Crystal  Symmetry  Case  Functional  Remark  Result  measured
Si4C  C2, #5  substitutional P on the Si site (site 4 of 5), 1 of 32 replaced  HSE06  -  calculated largest energy gap near the Fermi level 0.948 eV; calculated E_gap (HOMO-LUMO) 0.000 eV  Si0.8C0.2 (alloy, amorphous): band gap = 2.0 eV (film, plasma-deposited from SiH4 and C2H4)
InAl3Sb4  P-4m2, #115  -  HSE06  -  calculated largest energy gap near the Fermi level 1.566 eV; calculated E_gap (HOMO-LUMO) 1.566 eV  -
WMo2Se2Te4  P-6m2, #187  -  HISS  -  calculated largest energy gap near the Fermi level 0.801 eV; calculated E_gap (HOMO-LUMO) 0.801 eV  -
tetragonal BaMoO4  -  substitutional Zr on the Mo site, 1 of 4 replaced  DD-RSH-CAM  doubtful  calculated largest energy gap near the Fermi level 4.630 eV  undoped BaMoO4 (I41/a): band gap = 4.43 eV (Urbach fit of absorption edge)
Ga3B2As5  Imm2, #44  neutral As vacancy (next to 2 B and 2 Ga), simulation box of 50 atoms  HSE06  -  calculated largest energy gap near the Fermi level 0.282 eV; calculated E_gap (HOMO-LUMO) 0.000 eV; M_tot per cell 1 Bohr magnetons; largest atomic spin magnetic moment 0.216 Bohr magnetons  -
KRhSe2  R-3m, #166  substitutional Ba on the K site, dopant: Ba, 14.3%  PBEsol  -  calculated largest energy gap near the Fermi level 0.638 eV; calculated E_gap (HOMO-LUMO) 0.000 eV  -
BaZrO3  I4/mcm, #140  substitutional Sn on the Zr site, 1 of 8 replaced  HISS  doubtful  calculated largest energy gap near the Fermi level 5.716 eV; calculated E_gap (HOMO-LUMO) 5.716 eV  undoped BaZrO3 (cubic perovskite, Pm-3m): band gap = 4.76 eV (UV-visible transmittance)
orthorhombic CaTiO3  Pnma, #62  substitutional Cu on the Ca site, 1 of 8 replaced  GW (G₀W₀@r²SCAN)  doubtful  calculated largest energy gap near the Fermi level 2.981 eV  undoped CaTiO3 (Pnma): band gap = 3.24 eV (powder, diffuse reflectance)
Pt4S3Se5  -  atomically thin sheet  BEEF-vdW  -  calculated largest energy gap near the Fermi level 1.439 eV; calculated E_gap (HOMO-LUMO) 1.439 eV  -
BeZnSe2  Pna2_1, #33  substitutional Bi on the Se site (site 1 of 2), 1 of 16 replaced  evGW0@r²SCAN  -  calculated largest energy gap near the Fermi level 1.940 eV; calculated E_gap (HOMO-LUMO) 0.992 eV  -
BeZn4S5  I-4m2, #119  -  HSE06  -  calculated largest energy gap near the Fermi level 3.752 eV; calculated E_gap (HOMO-LUMO) 3.752 eV  -
Nb2O5  C2/m, #12  substitutional Pt on the Nb site, 1 of 8 replaced  GW (G₀W₀@r²SCAN)  -  calculated largest energy gap near the Fermi level 2.400 eV; calculated E_gap (HOMO-LUMO) 2.400 eV  undoped Nb2O5 (amorphous): band gap = 3.4 eV